Calculated properties

formula; symmetry; case; functional; volume per atom [Å3/atom]; observed
Ag1 Au2; C2/m, No. 12; -; PBEsol; 17; -
Ba1 Ga2 O6 Si1; C2/c, No. 15; -; r2SCAN; 15; -
S1 Sb4 Se4 Te1; P2/m, No. 10; -1% biaxial strain in the (001) plane; r2SCAN+D3(BJ); 27; -
BiGeTe3; P-31c; -; r2SCAN+rVV10; 34; -
In3 La3 Pt2; P-62m, No. 189; -; r2SCAN; 26; -
O5 Ti3; C2, No. 5; -; r2SCAN+U; 11; O5 Ti3 (Cmcm): volume 10.77 Å³/atom (diffraction)
Ca2 Ga1 Ir1 N1; P4/mmm, No. 123; -; HSE06; 19; -
Ag2 F7 Pb2 Rb1; Immm, No. 71; -; r2SCAN; 18; -
Bi1 In1 Ir2 Nb2; I-42d, No. 122; -; r2SCAN; 20; -
Bi1 Cl6 Rb1; R-3m, No. 166; -; WC; 33; -
B4 F2 Nd4 O11; C2/c, No. 15; -; r2SCAN; 11; -
delta-Ni2Al3; P-3m1, No. 164; -; PBEsol; 13; -
Ge1 Zn2; Fm-3m, No. 225; -; HISS; 18; -
TlPuO4; P21/c; -; r2SCAN; 17; -
C4 Hf1 Ta1 W2; C2/m, No. 12; +1.6% biaxial strain in the (001) plane; r2SCAN; 11; -
In1 Mg1 Pt1 Rh1; F-43m, No. 216; -; r2SCAN; 16; -
Ba4 Cu6 Ni1 O15 Y2; Cm, No. 8; -; r2SCAN+U; 13; -
Cd1 K2 P2 Sr1; Pmc21, No. 26; -; r2SCAN; 27; -
Mo2 Ta1 Ti1 W2; I4/mmm, No. 139; -; LDA; 15; -
Rb3RuCl7; P4/mbm; -; r2SCAN+rVV10; 29; -
Bi1 Ge2 Sb1 Se5; R3m, No. 160; -; rVV10; 28; -
Cu6MnTaTe8; F-43m; -; r2SCAN; 26; -
Ru2ZnGa2; P4/mbm; -; r2SCAN; 15; -
SnPb3STe3; P3m1; -; SevenNet-l3i5 (machine-learned potential); 41; -